Computed values

PBEsol+DMFT at 600 K with U = 8.1 eV run on tetragonal NaCoSeCl in P4/nmm, no. 129, u: 8.1, double counting: following, kelvin: 600 finished: magnetic-ion contribution to the states at the poorer edge of the DMFT gap (0 if there is no gap or a wide band sets it) = 0.0 %
PET-OMAD-S (machine-learned potential) run on tetragonal ordered Sn0.5Si0.5O2 in I4_1md, no. 109 finished: volume per atom = 10.0 A^3/atom
DFT (PBE) run on rhombohedral Ga2CS in R3m, no. 160 finished: bulk modulus = 82 GPa
r2SCAN meta-GGA run on hexagonal cobalt(II) telluride in P6_3/mmc, no. 194 finished: unscreened plasma energy in the basal plane = 4.296 eV, direction-averaged resistivity scaling figure of merit (ρ_0λ) = 11.44 10⁻¹⁶ Ω m², ab-plane ρ × λ = 12.60 10⁻¹⁶ Ω m², ρ_0λ along c = 9.660 10⁻¹⁶ Ω m²
r2SCAN meta-GGA run on hexagonal ordered Ta0.5Nb0.5N in P-6m2, no. 187, Bi(Ta), on 1 of 9 sublattice sites finished: substitutional energy = 6.70 eV
DFT (PBEsol) run on α-potassium bifluoride in I4/mcm, no. 140, pressurized to 4 GPa finished: volume per atom = 12.0 A^3/atom; vs observed: KHF2 (I4/mcm) at ambient pressure: volume 13.68 Å³/atom (diffraction)
r2SCAN meta-GGA run on cubic KCdSb in P2_13, no. 198 finished: ΔH_f = -0.45 eV per atom
DFT (PBEsol) run on NbRh in P4/mmm finished: ab-plane ρ × λ = 5.694 10⁻¹⁶ Ω m², ρ_0λ along c = 5.546 10⁻¹⁶ Ω m²
DFT (PBEsol) run on cubic Nb3Os in Fm-3m, no. 225 finished: intrinsic resistivity at 300 K = 6.5 μΩ-cm
r2SCAN+rVV10 run on LiScIn2Br6 in Fm-3m finished: ΔH_f = -1.39 eV per atom
r2SCAN meta-GGA run on rhombohedral potassium iodate in R3, no. 146 finished: calculated E_g^dir = 3.37 eV; vs observed: KIO3 (P1): optical gap 4.02 eV (single crystal, 298 K, optical absorption edge)
r2SCAN+D4 run on trigonal antimony selenoiodide in P3m1, no. 156 finished: crystal density = 5.46 g/cm^3; vs observed: SbSeI (Pnma): density 5.88 g/cm³ (298 K, X-ray)
PET-MAD-S 1.6+D3(BJ) (machine-learned potential) run on Sb2SeTe2 in R3m, sheet, 3 layers finished: energy of cleavage = 0.39 J/m2
r2SCAN meta-GGA run on orthorhombic Y2Ru2Al in Cmmm, no. 65 finished: magnetic moment per atom = 0.00 Bohr magnetons per atom
r2SCAN+rVV10 run on marcasite-type ruthenium diantimonide finished: ΔH_f = -0.30 eV per atom; vs observed: formation enthalpy -50.39 kJ/mol (powder, high-temperature direct synthesis calorimetry)
r2SCAN meta-GGA run on monoclinic Na2LiNbO4 in P2_1, no. 4 finished: crystal density = 3.07 g/cm^3, E_coh = 5.14 eV per atom